First-principles data

crystal, symmetry, case, experiment, functional, remark, result
melilite-type Ca2ZnGe2O7, -, -, -, r²SCAN, -, ΔE(VB1–VB2) 0.00 eV
LiEuF4, "I41/a, #88", -, -, r²SCAN, -, V/N 12.5 Å^3/atom
ZrTiCo2Cu2In2, "P-4m2, #115", +1.6% biaxial strain in the (110) plane, -, r²SCAN, -, cell length a 4.373 angstrom; c 6.346 angstrom; mass density 8.401 g/cm^3; average nearest-neighbor distance 2.672 angstrom; distance from indium to the closest atom in its first coordination shell 2.641 angstrom; maximum distance from In to its first-shell neighbors 3.173 angstrom
trirutile zinc antimonate, -, -, volume = 11.19 Å³/atom (diffraction), r²SCAN, -, V/N 11.4 Å^3/atom
Ar(111)/WSe2(0001) heterostructure, -, -, -, r2SCAN+rVV10 with HSE06 band edges, -, VBO (film relative to the substrate) -5.86 eV; CBO (film relative to the substrate) 3.13 eV
calcium tantalum oxynitride (CaTaO2N), "Pmc21, #26", -, -, r²SCAN, -, constant-volume temperature coefficient of the bandgap at room temperature -0.30 meV/K; constant-volume zero-point band-gap renormalisation -341 meV; fixed-lattice el-ph ΔEg(300 K) including ZPR -388 meV
K2ZrTaO6, Fm-3m, -, -, SevenNet-l3i5 (machine-learned potential), -, V/N 14.1 Å^3/atom
YRh4Si2, "Pnma, #62", -, -, r²SCAN, -, N(EF) 0.35 per eV per atom
AgAs2, "P21/c, #14", -, -, r²SCAN, -, mn* at 12° to the bc-plane normal 0.21 m_e; electron effective mass along a direction 12° from [001] 0.25 m_e; effective mass of electrons along the crystallographic b axis 0.28 m_e
Sr14Sn3P12, "R3, #146", -, -, r2SCAN+rVV10, -, conduction-band density-of-states effective mass 2.9 m_e; electron effective density of states (Nc) at room temperature 1.3e+20 cm^-3; splitting between the lowest and second-lowest conduction bands 0.17 eV; effective mass of holes 4.7 m_e; density-of-states mass md* for holes 9.1 m_e; NV (300 K) 6.9e+20 cm^-3
Na3Mg2NpO6, "C2/m, #12", -, -, HSE, -, calculated direct band gap 3.10 eV
Mg2Zn2S3Te, Amm2, -2.4% uniaxial strain along [010], -, GGA-PBEsol, doubtful, static εr 8.7
Cs3Ce3SnSe8, "R-3m, #166", -, -, r2SCAN+rVV10, -, density of states at the Fermi level with spin-orbit coupling 0.89 per eV per atom
La3YSc3Se8, R-3m, -, -, r2SCAN+rVV10, -, optical absorption per unit volume of a small spherical particle in water between 400 and 700 nm 11 μm²/μm³; optical absorption per unit volume of a small spherical particle in water between 700 and 1350 nm 29 μm²/μm³
Ca7Pd2Ag2, Imm2, -, -, r²SCAN, -, Re εr at 633 nm wavelength -9.5; dielectric loss factor ε″ at 633 nm wavelength 6.9
PrIrP, "I41md, #109", -, -, r²SCAN, -, reflectance at a wavelength of 450 nm 46 %; reflectance at a wavelength of 550 nm 48 %; reflectance at a wavelength of 633 nm 49 %; reflectance at a wavelength of 650 nm 49 %